compound & symmetry & system & method & result & experimental value \\
\hline
D023 MnPd3 & I4/mmm & - & PBEsol+DMFT at 600 K with a fixed double counting, paramagnetic & gap in the paramagnetic DMFT spectral function 0.0 eV; max. local √⟨m_z²⟩ (DMFT) 4.20 μ_B; long-time local moment from DMFT 4.12 μ_B & - \\
FeNb$_{2}$ & Imma, #74 & double counting: fixed, bands: pbesol, kelvin: 600 & PBEsol+DMFT at 600 K with a fixed double counting, paramagnetic & gap in the paramagnetic DMFT spectral function 0.0 eV; mass enhancement m*/m from DFT+DMFT 1.73; DMFT Sommerfeld coefficient per mole of formula units 10.9 mJ/(mol K²); largest persistent on-site moment along one axis in the paramagnetic DMFT solution 0.75 μ_B; max. local √⟨m_z²⟩ (DMFT) 1.93 μ_B & - \\
Co$_{5}$Ni & P$\bar{6}$2m, #189 & - & PBEsol+DMFT at 600 K with a fixed double counting, paramagnetic & gap in the paramagnetic DMFT spectral function 0.0 eV; mass enhancement m*/m from DFT+DMFT 2.12; DMFT Sommerfeld coefficient per mole of formula units 94.7 mJ/(mol K²); max. local √⟨m_z²⟩ (DMFT) 1.62 μ_B; largest persistent on-site moment along one axis in the paramagnetic DMFT solution 0.77 μ_B & - \\
AlSi$_{3}$Ti$_{2}$ & Amm2, #38 & - & r2SCAN+DMFT at 600 K with a fixed double counting, paramagnetic & gap in the paramagnetic DMFT spectral function 0.0 eV; mass enhancement m*/m from DFT+DMFT 1.12; DMFT Sommerfeld coefficient per mole of formula units 5.1 mJ/(mol K²); max. local √⟨m_z²⟩ (DMFT) 1.63 μ_B; largest persistent on-site moment along one axis in the paramagnetic DMFT solution 0.08 μ_B & - \\
N$_{6}$Ti$_{5}$Zr & C2/m, #12 & - & PBEsol+DMFT at 600 K with a fixed double counting, paramagnetic & gap in the paramagnetic DMFT spectral function 0.0 eV; mass enhancement m*/m from DFT+DMFT 1.20; DMFT Sommerfeld coefficient per mole of formula units 13.4 mJ/(mol K²); max. local √⟨m_z²⟩ (DMFT) 1.46 μ_B; largest persistent on-site moment along one axis in the paramagnetic DMFT solution 0.10 μ_B & - \\
AuFePd$_{6}$ & P4/mmm, #123 & - & PBEsol+DMFT at 600 K with a fixed double counting, paramagnetic & gap in the paramagnetic DMFT spectral function 0.0 eV; max. local √⟨m_z²⟩ (DMFT) 3.23 μ_B; long-time local moment from DMFT 3.12 μ_B & - \\
L21 Mn$_{2}$SiV & - & j: 1.2, double counting: fixed, bands: r2scan, kelvin: 600 & r2SCAN+DMFT at 600 K with J = 1.2 eV and a fixed double counting, paramagnetic & gap in the paramagnetic DMFT spectral function 0.0 eV; largest persistent on-site moment along one axis in the paramagnetic DMFT solution 0.59 μ_B; max. local √⟨m_z²⟩ (DMFT) 2.14 μ_B & - \\
Pd$_{5}$V & Cmmm, #65 & double counting: fixed, bands: pbesol, kelvin: 600 & PBEsol+DMFT at 600 K with a fixed double counting, paramagnetic & gap in the paramagnetic DMFT spectral function 0.0 eV; mass enhancement m*/m from DFT+DMFT 1.59; DMFT Sommerfeld coefficient per mole of formula units 29.6 mJ/(mol K²); largest persistent on-site moment along one axis in the paramagnetic DMFT solution 1.03 μ_B; max. local √⟨m_z²⟩ (DMFT) 2.13 μ_B & - \\
Co$_{2}$Pd & P$\bar{3}$m1, #164 & double counting: fixed, kelvin: 600 & PBEsol+DMFT at 600 K with a fixed double counting, paramagnetic & gap in the paramagnetic DMFT spectral function 0.0 eV; mass enhancement m*/m from DFT+DMFT 2.50; DMFT Sommerfeld coefficient per mole of formula units 54.1 mJ/(mol K²); largest persistent on-site moment along one axis in the paramagnetic DMFT solution 1.10 μ_B; max. local √⟨m_z²⟩ (DMFT) 1.74 μ_B & - \\
Hf6NiGa2 & P-62m & - & r2SCAN+DMFT at 600 K with a fixed double counting, paramagnetic & gap in the paramagnetic DMFT spectral function 0.0 eV; mass enhancement m*/m from DFT+DMFT 1.01 & - \\
LiLaV2O6 & Cmmm & double counting: following, bands: pbesol, kelvin: 600 & PBEsol+DMFT at 600 K, paramagnetic & gap in the paramagnetic DMFT spectral function 0.0 eV; mass enhancement m*/m from DFT+DMFT 1.65; DMFT Sommerfeld coefficient per mole of formula units 15.9 mJ/(mol K²); largest persistent on-site moment along one axis in the paramagnetic DMFT solution 0.41 μ_B; max. local √⟨m_z²⟩ (DMFT) 1.57 μ_B & - \\
Ti3TaGe2C2 & P3m1 & - & r2SCAN+DMFT at 600 K with a fixed double counting, paramagnetic & gap in the paramagnetic DMFT spectral function 0.0 eV; mass enhancement m*/m from DFT+DMFT 1.09; max. local √⟨m_z²⟩ (DMFT) 1.55 μ_B; largest persistent on-site moment along one axis in the paramagnetic DMFT solution 0.09 μ_B & - \\
Fe4Al & I4/m & - & r2SCAN+DMFT at 600 K with a fixed double counting, paramagnetic & gap in the paramagnetic DMFT spectral function 0.0 eV; max. local √⟨m_z²⟩ (DMFT) 2.16 μ_B; largest persistent on-site moment along one axis in the paramagnetic DMFT solution 1.37 μ_B & - \\
Fe$_{3}$GeTa$_{2}$ & P6$_{3}$/mmc, #194 & - & PBEsol+DMFT at 600 K with a fixed double counting, paramagnetic & gap in the paramagnetic DMFT spectral function 0.0 eV; mass enhancement m*/m from DFT+DMFT 2.51; DMFT Sommerfeld coefficient per mole of formula units 73.1 mJ/(mol K²); max. local √⟨m_z²⟩ (DMFT) 2.01 μ_B; largest persistent on-site moment along one axis in the paramagnetic DMFT solution 1.04 μ_B & - \\
corundum-type Ti2O3 & R-3c & - & PBEsol+DMFT at 600 K with a fixed double counting, paramagnetic & gap in the paramagnetic DMFT spectral function 0.0 eV; mass enhancement m*/m from DFT+DMFT 1.40; DMFT Sommerfeld coefficient per mole of formula units 6.7 mJ/(mol K²); instantaneous local moment (DFT+DMFT) 1.348 μ_B; long-time local moment from DMFT 0.16 μ_B & band gap = 0.1 eV \\
dichromium nitride & P$\bar{3}$1m, #162 & double counting: following, bands: pbesol, kelvin: 600 & PBEsol+DMFT at 600 K, paramagnetic & gap in the paramagnetic DMFT spectral function 0.0 eV; mass enhancement m*/m from DFT+DMFT 2.03; DMFT Sommerfeld coefficient per mole of formula units 20.8 mJ/(mol K²); long-time local moment from DMFT 0.89 μ_B; instantaneous local moment (DFT+DMFT) 2.24 μ_B & Cr2N (P-31m): band gap = 0 eV (metallic, no gap) \\
AsTiZr & I4/mmm, #139 & - & PBEsol+DMFT at 600 K with a fixed double counting, paramagnetic & gap in the paramagnetic DMFT spectral function 0.0 eV; mass enhancement m*/m from DFT+DMFT 1.22; DMFT Sommerfeld coefficient per mole of formula units 4.4 mJ/(mol K²); instantaneous local moment (DFT+DMFT) 1.648 μ_B; long-time local moment from DMFT 0.23 μ_B & - \\
C14 Fe$_{2}$Zr & - & - & r2SCAN+DMFT at 600 K with a fixed double counting, paramagnetic & gap in the paramagnetic DMFT spectral function 0.0 eV; max. local √⟨m_z²⟩ (DMFT) 2.00 μ_B; largest persistent on-site moment along one axis in the paramagnetic DMFT solution 0.84 μ_B & - \\
Mg9Nb7O24 & R3 & double counting: fixed, bands: r2scan, kelvin: 600 & r2SCAN+DMFT at 600 K with a fixed double counting, paramagnetic & gap in the paramagnetic DMFT spectral function 0.0 eV; largest persistent on-site moment along one axis in the paramagnetic DMFT solution 0.56 μ_B; max. local √⟨m_z²⟩ (DMFT) 1.50 μ_B & - \\
cubic cobalt diselenide & Pa$\bar{3}$, #205 & double counting: fixed, bands: r2scan, kelvin: 600 & r2SCAN+DMFT at 600 K with a fixed double counting, paramagnetic & gap in the paramagnetic DMFT spectral function 0.0 eV; largest persistent on-site moment along one axis in the paramagnetic DMFT solution 0.73 μ_B & CoSe2 (Pa-3): band gap = 0 eV (a metal, no gap) \\
V4PtGa3 & P-4m2 & double counting: fixed, bands: pbesol, kelvin: 600 & PBEsol+DMFT at 600 K with a fixed double counting, paramagnetic & gap in the paramagnetic DMFT spectral function 0.0 eV; mass enhancement m*/m from DFT+DMFT 1.38; DMFT Sommerfeld coefficient per mole of formula units 26.7 mJ/(mol K²); largest persistent on-site moment along one axis in the paramagnetic DMFT solution 0.34 μ_B; max. local √⟨m_z²⟩ (DMFT) 1.91 μ_B & - \\
Fe9Co4 & I4/m & u: 6.2, double counting: fixed, bands: r2scan, kelvin: 600 & r2SCAN+DMFT at 600 K with U = 6.2 eV and a fixed double counting, paramagnetic & gap in the paramagnetic DMFT spectral function 0.0 eV; largest persistent on-site moment along one axis in the paramagnetic DMFT solution 2.27 μ_B; max. local √⟨m_z²⟩ (DMFT) 2.59 μ_B & - \\
Co$_{3}$Si & Fm$\bar{3}$m, #225 & double counting: fixed, bands: pbesol, kelvin: 600 & PBEsol+DMFT at 600 K with a fixed double counting, paramagnetic & gap in the paramagnetic DMFT spectral function 0.0 eV; largest persistent on-site moment along one axis in the paramagnetic DMFT solution 1.60 μ_B; max. local √⟨m_z²⟩ (DMFT) 1.85 μ_B & Co3Si (phase not stated): band gap = 0 eV (metallic, no gap) \\
Fe$_{6}$LuSn$_{6}$ & P6/mmm, #191 & - & r2SCAN+DMFT at 600 K with a fixed double counting, paramagnetic & gap in the paramagnetic DMFT spectral function 0.0 eV; max. local √⟨m_z²⟩ (DMFT) 2.23 μ_B; long-time local moment from DMFT 1.60 μ_B & - \\